DFT results

LiScS$_{2}$ (space group R$\bar{3}$m); r2SCAN meta-GGA (remark: without LO-TO splitting); highest zone-center phonon: 372 cm⁻¹
cubic perovskite CsCdCl$_{3}$, 1 GPa; DFT (PBEsol) (remark: without LO-TO splitting); highest zone-center phonon: 253 cm⁻¹
Ti3CdN (space group Pm-3m); PET-OMat-S (machine-learned potential) (remark: without LO-TO splitting); highest zone-center phonon: 600 cm⁻¹
anatase (TiO$_{2}$); GFN1-xTB (tight binding) (remark: without LO-TO splitting); highest zone-center phonon: 535 cm⁻¹; vs experiment: highest zone-centre phonon 639 cm⁻¹ (anatase, powder, Raman)
K$_{2}$TeSe$_{2}$ (space group Immm); r2SCAN+rVV10 (remark: without LO-TO splitting); highest zone-center phonon: 166 cm⁻¹
BeTiO$_{3}$ (space group Pmc2$_{1}$); r2SCAN meta-GGA (remark: without LO-TO splitting); highest zone-center phonon: 967 cm⁻¹
InCu$_{2}$Sn (space group P$\bar{6}$m2); DFT (PBEsol) (remark: without LO-TO splitting); highest zone-center phonon: 228 cm⁻¹
TiIrAl (space group I4mm); r2SCAN meta-GGA (remark: without LO-TO splitting); highest zone-center phonon: 379 cm⁻¹
B2 TiRu (space group Pm$\bar{3}$m); PET-OMAD-S (machine-learned potential) (remark: without LO-TO splitting); highest zone-center phonon: 215 cm⁻¹
KNaB2O4 (space group P1); r2SCAN meta-GGA (remark: without LO-TO splitting); highest zone-center phonon: 1560 cm⁻¹
Cs6PtTe2 (space group P-62m); r2SCAN+rVV10 (remark: without LO-TO splitting); highest zone-center phonon: 90 cm⁻¹
rock-salt HfC (space group Fm-3m), at 4 GPa; DFT (PBEsol) (remark: without LO-TO splitting); highest zone-center phonon: 465 cm⁻¹
AgC$_{4}$N$_{3}$ (space group Ima2); r2SCAN meta-GGA (remark: without LO-TO splitting); highest zone-center phonon: 2304 cm⁻¹
K$_{4}$Ba$_{2}$Bi$_{2}$O (space group I4/mmm); r2SCAN+rVV10 (remark: without LO-TO splitting); highest zone-center phonon: 308 cm⁻¹
rock salt SrO (space group Fm$\bar{3}$m), biaxially strained by -1% in the (111) plane; DFT (PBEsol) (remark: without LO-TO splitting); highest zone-center phonon: 215 cm⁻¹; vs experiment: unstrained SrO (Fm-3m): highest zone-centre phonon 224.2 cm⁻¹ (TO mode)
InAlSb$_{2}$ (space group P$\bar{4}$m2), biaxially strained by -2.25% in the (001) plane; DFT (PBEsol) (remark: without LO-TO splitting); highest zone-center phonon: 319 cm⁻¹
B1 LaP; DFT-LDA (remark: without LO-TO splitting); highest zone-center phonon: 176 cm⁻¹
CdAl$_{2}$ (space group Immm); DFT (PBEsol) (remark: without LO-TO splitting); highest zone-center phonon: 245 cm⁻¹
Ta$_{3}$NbC$_{4}$ (space group P4/mmm); r2SCAN meta-GGA (remark: without LO-TO splitting); highest zone-center phonon: 649 cm⁻¹
TiMoVC$_{2}$ (space group R3m); DFT (PBEsol) (remark: without LO-TO splitting); highest zone-center phonon: 690 cm⁻¹
rock-salt ZrN (space group Fm-3m); rev-vdW-DF2 (remark: without LO-TO splitting); highest zone-center phonon: 494 cm⁻¹
chalcopyrite GaAlN$_{2}$; DFT (PBEsol) (remark: without LO-TO splitting); highest zone-center phonon: 712 cm⁻¹
KGe$_{2}$SiP$_{3}$ (space group Pmc2$_{1}$); r2SCAN+rVV10 (remark: without LO-TO splitting); highest zone-center phonon: 516 cm⁻¹
antifluorite Ir$_{2}$P; DFT (PBEsol) (remark: without LO-TO splitting); highest zone-center phonon: 331 cm⁻¹
half-Heusler ScPdSb, 1.5 GPa; DFT (PBEsol) (remark: without LO-TO splitting); highest zone-center phonon: 224 cm⁻¹
Pb$_{3}$Ge$_{2}$Sn (space group P3m1); PET-OMAD-S (machine-learned potential) (remark: without LO-TO splitting); highest zone-center phonon: 197 cm⁻¹
B3 AlP, 1.5 GPa; DFT (PBEsol) (remark: without LO-TO splitting); highest zone-center phonon: 444 cm⁻¹; vs experiment: AlP (zincblende, F-43m) at ambient pressure: zone-centre TO phonon 439.4 cm⁻¹ (single crystal)
L12 HfIr$_{3}$, biaxially strained by +2.4% in the (001) plane; DFT (PBEsol) (remark: without LO-TO splitting); highest zone-center phonon: 171 cm⁻¹
TaNbMoP3 (space group P-6); PET-OMAD-S (machine-learned potential) (remark: without LO-TO splitting); highest zone-center phonon: 381 cm⁻¹
Ac2MgZrO6 (space group P21/c); r2SCAN meta-GGA (remark: without LO-TO splitting); highest zone-center phonon: 689 cm⁻¹
Zr(CN$_{2}$)$_{2}$ (space group C2/m); r2SCAN+rVV10 (remark: without LO-TO splitting); highest zone-center phonon: 2098 cm⁻¹
CuVO3 (space group R3c); r2SCAN meta-GGA (remark: without LO-TO splitting); highest zone-center phonon: 780 cm⁻¹